Compound	Space group	System	Method	Remark	Result	experimental value
Ba5SiSb2	No. 62	-	r²SCAN + SOC	-	SOC-induced valence-band spin splitting 0.00 meV; linear spin-splitting coefficient for holes 0.00 eV Å; conduction-band spin splitting 0.00 meV; conduction-band spin-splitting constant α 0.00 eV Å	-
ZnSn0.5Si0.5P2	I-42d	random alloy	HSE06	-	theoretical E_gap with SO coupling 1.94 eV; theoretical lowest direct bandgap 1.97 eV; theoretical Eg bowing factor 0.44 eV	-
Fe2NbSb	No. 14	-	r²SCAN+rVV10	-	net spin moment 0.0 μ_B/atom	-
MnS2	No. 227	-	HSE06	-	theoretical lowest direct bandgap 0.98 eV	-
TlOs(SO4)2	C2/m	-	r2SCAN	-	energy above the ground-state hull 39 meV/atom; atomization energy per atom 4.42 eV/atom; crystallographic density Dx 5.61 g/cm³; formation energy with SOC -1.178 eV/atom	-
AgTaF6	No. 163	holes	HSE06 + SOC	The holes are so heavy that they may hop rather than move in bands, which the calculation assumes	S (300 K, doping 1e+18 cm⁻³) 803 uV/K; S (300 K, doping 1e+19 cm⁻³) 604 uV/K; S (300 K, doping 1e+20 cm⁻³) 406 uV/K; S (300 K, doping 1e+21 cm⁻³) 208 uV/K	-
wolframite-type InNbO4(110)/rhombohedral NaNO3(10-14)	-	-	r²SCAN+rVV10 with HSE06 band edges	-	valence band lineup (film measured from the substrate) 1.47 eV; conduction band lineup (film measured from the substrate) 1.21 eV	-
BaMg2Sn4	No. 71	-	r2SCAN	-	ρλ along the worst axis 39.1 ×10⁻¹⁶ Ω m²	-
Lu2Au	No. 62	-	r2SCAN	-	DOS(EF) (with SOC) 0.47 per eV per atom	-
Sr2Zn3GaGe4	No. 115	-	r2SCAN	-	C_abs/V of a small sphere in water (400–700 nm) 12 μm²/μm³; C_abs/V of a small sphere in water (700–1350 nm) 5.5 μm²/μm³	-
HgZnS2	No. 115	F_{S}, at the allowed chemical potentials that minimize its formation energy	r²SCAN with HSE06 band edges	-	formation energy ΔEf with the Fermi level at the center of the bandgap 0.59 eV	-
CaSc4Ag5	P4/mmm	-	r2SCAN	-	bandwidth of hyperbolic dispersion 0.00 eV; mean ε2 over 800–2500 nm (interband only, no Drude term) 19	-
Y6AgGa2	No. 71	-	r2SCAN	-	Y 4d contribution to N(EF) in states per eV per Y atom 0.60; Ag 4d contribution to N(EF) in states per eV per Ag atom 0.084; Ga 4s contribution to N(EF) in states per eV per Ga atom 0.017; Ga 4p contribution to N(EF) in states per eV per Ga atom 0.25	-
La2ZrS5	No. 62	-	HSE06 + SOC	-	thermopower S (undoped, T = 900 K) -77 uV/K	-
La2NiPt3Al4	No. 115	-	r2SCAN	-	C_abs/V of a small sphere in water (400–700 nm) 24 μm²/μm³; C_abs/V of a small sphere in water (700–1350 nm) 6.1 μm²/μm³	-
Ba2Zn5In3	No. 115	-	r2SCAN	-	nearest-neighbour Zn–Zn distance 2.61 Å; Zn–In nearest-neighbor distance 2.75 Å; nearest-neighbour In–In distance 2.90 Å; Ba–Zn nearest-neighbor distance 3.51 Å	-
Sc2MgPt	No. 123	-	r2SCAN	-	imaginary part of the interband dielectric function at 0.5 eV 102; imaginary part of the interband dielectric function at 0.75 eV 37; imaginary part of the interband dielectric function at 1 eV 24; imaginary part of the interband dielectric function at 1.25 eV 18; imaginary part of the interband dielectric function at 1.5 eV 14; imaginary part of the interband dielectric function at 2 eV 13	-
Rb2SmInI6	No. 146	-	HSE06	4f levels left out	theoretical Eg 3.0 eV	-
CsAu3Se2	P-3m1	electrons	r²SCAN + SOC	-	S (900 K, doping 1e+18 cm⁻³) -683 uV/K; S (900 K, doping 1e+19 cm⁻³) -485 uV/K; S (900 K, doping 1e+20 cm⁻³) -291 uV/K; S (900 K, doping 1e+21 cm⁻³) -123 uV/K	-
X2-Lu2SiO5	C2/c	electrons	r²SCAN + SOC	-	S (300 K, doping 1e+18 cm⁻³) -397 uV/K; S (300 K, doping 1e+19 cm⁻³) -207 uV/K; S (300 K, doping 1e+20 cm⁻³) -65 uV/K	-
Rb2RuTe3O12	No. 166	-	HSE06	-	theoretical Eg 2.2 eV	-
Ba5Cd2Sb4O2	No. 12	-	r²SCAN + SOC	The undoped crystal's own electrons and holes change the coefficient by 10 μV/K or more up to 10¹⁸ per cm³ at 300 K, up to 10²⁰ at 600 K and up to 10²⁰ at 900 K, and the second set's often at heavier doping and lower temperature too. Those values, of which some even have their sign reversed, hang on the gap, and on giving electrons and holes the same relaxation time. r2SCAN usually makes a gap too narrow. HSE06 gives these bands a gap of 0.37 eV	intrinsic S(300 K) along the σ_max axis -13 uV/K; intrinsic S(600 K) along the σ_max axis -79 uV/K; intrinsic S(900 K) along the σ_max axis -93 uV/K; S (undoped, second-best conducting axis, 300 K) 118 uV/K; S (undoped, second-best conducting axis, 600 K) -245 uV/K; S (undoped, second-best conducting axis, 900 K) -202 uV/K	-
Ga2BPAs2	Imm2	-	LDA	-	effective mass of electrons 0.32 mₑ	-
Y3AgGa12	No. 123	-	r2SCAN	-	ρλ along the worst axis 24.7 ×10⁻¹⁶ Ω m²	-
amorphous Hf0.71Y0.19Si0.1O1.91	-	-	r²SCAN with HSE06's shift	a learned potential made the glass	theoretical Eg (Tauc) 5.558 eV; index of refraction (n) for 633 nm light 2.036	-
ZrBeSi	No. 194	-	r2SCAN	-	imaginary part of the interband dielectric function at 3 eV 15; imaginary part of the interband dielectric function at 5 eV 11	-
Ba2SrNpS6	No. 14	-	r²SCAN+rVV10	-	heat of formation -2.0 eV/atom	-
CuAu-ordered CuInS2	P-4m2	-	PBEsol	without LO-TO splitting	maximum zone-center phonon frequency (no LO-TO splitting) 304 cm-1	CuInS2 (I-42d): highest zone-centre phonon 328 cm⁻¹ (infrared spectroscopy)
TlAgZnF6	P-31c	-	r2SCAN	-	vibrational Helmholtz energy A_vib at 50 K 39 meV/atom; vibrational Helmholtz energy A_vib at 100 K 35 meV/atom; vibrational Helmholtz energy A_vib at 200 K 16 meV/atom; vibrational Helmholtz energy A_vib at 298 K -12 meV/atom; vibrational Helmholtz energy A_vib at 600 K -140 meV/atom; vibrational Helmholtz energy A_vib at 1000 K -368 meV/atom	-
La6Cu6O17	P312	-	r2SCAN	-	vibrational Helmholtz energy A_vib at 50 K 56 meV/atom; vibrational Helmholtz energy A_vib at 100 K 54 meV/atom; vibrational Helmholtz energy A_vib at 200 K 43 meV/atom; vibrational Helmholtz energy A_vib at 298 K 23 meV/atom; vibrational Helmholtz energy A_vib at 600 K -75 meV/atom; vibrational Helmholtz energy A_vib at 1000 K -261 meV/atom	-
BaMg8Zn4	No. 139	-	r2SCAN	-	atomic volume 21 A^3/atom	-
ZnZr6N3	No. 11	-	the RPA on formation and cohesion (on r²SCAN's orbitals)	-	E_coh (RPA) 6.27 eV/atom	-